Calculated properties

Crystal  Space group  System  lab value  Theory  Remark  ω_max(Γ) [cm-1]
perovskite F₃KZn  Pm3̄m  ε_biax = +2.4% in the (110) plane  unstrained F3KZn (Pm-3m): highest zone-centre phonon = 408.1 cm⁻¹ (single crystal, infrared reflectivity at room temperature)  GGA-PBEsol  without LO-TO splitting  419
K2S3O6  Pnma  -  -  r²SCAN  without LO-TO splitting  1257
β-CdP₂  P4₃2₁2  -  highest zone-centre phonon = 465.7 cm⁻¹ (single crystal, infrared reflectance)  GGA-PBEsol  without LO-TO splitting  464
Mn4Zn3GaSi4  Amm2  -  -  r²SCAN  without LO-TO splitting  375
tetragonal In₃NaP₂Te₂  P4̄m2  -  -  HISS  without LO-TO splitting  328
tetragonal intermetallic Sr₃Ca₄  I4/mmm  -  -  PET-MAD-S 1.6 (machine-learned potential)  doubtful: it relaxed to a cell whose proportions differ from the given one's by over 8%; without LO-TO splitting  147
AlB2-type ScB2  P6/mmm  -1.5% uniaxial strain along [0001]  -  HSE  without LO-TO splitting  827
tetragonal CdHg₄Se₂Te₃  I4̄m2  -  -  Stillinger-Weber (force field)  without LO-TO splitting  204